{"compound": "CaBi2O4", "space_group": "C2/m", "system": "(10-1) surface, ending in O over O and Bi", "method": "DFT (r2SCAN)", "surface energy per unit area [J m⁻²]": 0.42}
{"compound": "Ba2P2Se6", "space_group": "P21/c", "system": "Cl on Se's site, site 4e at 0.15 0.2 0.96, in the growth that favours it most", "method": "r²SCAN+rVV10 with HSE06 band edges", "defect formation energy at mid-gap [eV]": 1.26}
{"compound": "Sc8Zr4In", "space_group": "C2/m", "method": "DFT (r2SCAN)", "principal EFG component Vzz at the In site [×10²¹ V/m²]": 12.3, "indium electric field gradient (EFG) asymmetry parameter": 0.57, "magnitude of the In quadrupole coupling constant [MHz]": 230, "highest nuclear quadrupole resonance frequency of indium [MHz]": 37.3}
{"compound": "La2Ni2Al", "space_group": "Immm", "method": "DFT (r2SCAN)", "D(EF) [per eV per atom]": 0.75}
{"compound": "gamma′-Fe4N", "space_group": "Pm-3m", "method": "DFT (r2SCAN)", "atomic volume [A^3/atom]": 10.9, "lab value": "Fe4N (P-43m): volume 10.89 Å³/atom (diffraction)"}
{"compound": "MnPd6Zn", "space_group": "P4/mmm", "method": "DFT (r2SCAN)", "magnetic moment [μB per atom]": 0.00}
{"compound": "Tl/CdZnTe2(001) Schottky contact", "method": "DFT (r2SCAN)", "energy per unit interface area [J m⁻²]": 0.13}
{"compound": "interface of GaAs1−xPx (x = 0.0625) with CdxMg1−xS (x = 0.5625), (110) orientation, at the in-plane lattice constant of Ge", "method": "HSE06 + SOC", "remark": "this method failed a lab check: barrier for electrons", "electron barrier from GaAs0.9375P0.0625 into Cd0.5625Mg0.4375S [eV]": -0.204}
{"compound": "C18H13AuFP", "space_group": "P-1", "method": "r²SCAN+rVV10 shifted to the HSE06 gap", "n(0)": 1.91, "ε∞": 3.64, "refractive index n (λ = 589 nm)": 1.98, "long-wavelength refractive-index anisotropy": 0.092, "optical anisotropy Δn (589 nm)": 0.116, "Abbe number (νd)": 18}
{"compound": "Mg2CrV3O8", "space_group": "R-3", "method": "r²SCAN+U and HSE06", "static εr": 10.6}
{"compound": "V4GaC2", "space_group": "Cmcm", "method": "DFT (r2SCAN)", "principal EFG component Vzz at the Ga site [×10²¹ V/m²]": 1.88, "gallium electric field gradient (EFG) asymmetry parameter": 0.67, "magnitude of the Ga quadrupole coupling constant [MHz]": 7.76, "highest nuclear quadrupole resonance frequency of gallium [MHz]": 4.16, "principal EFG component Vzz at the C site [×10²¹ V/m²]": -0.44, "carbon electric field gradient (EFG) asymmetry parameter": 0.61}
{"compound": "HfZn4", "space_group": "Imma", "method": "DFT (r2SCAN)", "calculated density [g/cc]": 9.37, "decomposition energy (negative if stable) [meV atom⁻¹]": 34, "cohesion energy [eV/atom]": 2.63, "electronic density of states at the Fermi level N(EF) [per eV per atom]": 0.41}